Calculated properties

Formula	Space group	Case	Theory	Remark	Result	experiment
Tl3Sn2TaS6	No. 12	-	r2SCAN+rVV10 shifted to the HSE06 gap	-	calculated absorption onset energy minus bandgap 0.19 eV; optical absorption edge at 10 μm⁻¹ (direct transitions only) 1.35 eV; optical absorption coefficient for vertical transitions at a wavelength of 589 nm 30 per μm; η_max of an ideal 0.5 μm thick solar cell (direct transitions only) 24.8 %	-
La6Ir3Au2	No. 12	-	DFT (r2SCAN)	-	Au 5d electron count per atom (filled states) 9.6; EF-referenced center of mass of the occupied Au 5d partial DOS -5.05 eV	-
Pb4Cd2Te5Se	No. 12	under biaxial strain of -3% in the (001) plane, other dimensions fixed	hybrid DFT (HSE06)	-	calculated bandgap energy 0.2 eV	-
BaTiO3(010) (Amm2) covered by GdTaO4(001) (P2/c)	-	-	r2SCAN+rVV10	-	ideal work of separation 1.70 J m-2; minimum interfacial distance 2.11 Å; dipole potential step across the interface 0.860 eV	-
KGeWO5	No. 15	-	r2SCAN+U	-	antiferromagnetic-to-paramagnetic transition temperature 34 K; MFA critical temperature Tc 59 K; Weiss temperature 27 K; magnon energy bandwidth 48 meV; maximum magnon velocity v_max 8.9 km s⁻¹; smallest spin wave velocity 3.6 km s⁻¹	-
Bi2TeO6	P21/c	-	DFT (r2SCAN)	-	pressure coefficient of the highest-frequency mode -0.8 cm-1/GPa; mode Grüneisen parameter γ of the highest optical phonon -0.03; γ_min for phonon modes with ω ≥ 50 cm-1 -0.7; elastic bulk modulus 28 GPa	-
SnHfS4	No. 160	-	optB88-vdW	doubtful: the gap is so narrow that the bands may be inverted	CBM effective mass 0.91 mₑ	-
Zr2MnAg	P4/mmm	-	DFT (r2SCAN)	-	ħω_p (intraband, unscreened) 4.95 eV; lowest volume plasmon energy Ep 13.77 eV; LSPR quality factor −ε′/ε″ (λ = 633 nm) 0.33; solar absorptance of an opaque sample 40 %; light transmittance τv of a 10 nm layer 26 %; width of the hyperbolic region 0.00 eV	-
Tm2O2(CN2)	P-3m1	-	DFT (r2SCAN)	-	electron effective mass in the ab plane 0.57 mₑ; electron effective mass along the c axis 1.2 mₑ	-
potassium blue bronze (K3Mo10O30)	-	-	B3LYP	-	average volume per atom 15 Å³/atom	volume 14.08 Å³/atom (diffraction)
Y3Ru4Al12	No. 194	(10-10) face, terminated by half a plane of Y, with 4 Al beneath	DFT (r2SCAN)	-	surface energy γ̄ (mean of top and bottom surfaces) 1.63 J m-2; azimuthally averaged mean surface stress (tensile > 0) 1.8 N/m	-
SrCo4O8	No. 12	at T = 600 K	r2SCAN+U	-	median free path ℓ of the phonons that carry heat 11 nm; median group velocity of heat-carrying phonons 4.2 km s⁻¹; median phonon lifetime (heat-carrying modes) 2.6 ps	-
NaNdP4O12	No. 14	-	DFT (r2SCAN)	-	VB1–VB2 splitting 0.00 eV	-
CaYIr4	No. 216	(001) biaxial strain, ε = +1%	OFR2	-	DOS within ~0.2 eV of EF 0.884 states/eV per atom; strain energy 2.632 meV per atom; mean in-plane stress (negative in compression) 2.543 GPa	-
monoclinic cesium hydrogen sulfate	-	(001) face, H-terminated, with O beneath, from the bulk band edges	DFT (r2SCAN)	-	CBM depth below vacuum 0.7 eV	-
RuRhGa2	No. 225	-	DFT (r2SCAN)	-	avg. Bader vol. (Ru) 16.2 Å3; avg. Bader vol. (Rh) 16.1 Å3; avg. Bader vol. (Ga) 10.7 Å3	-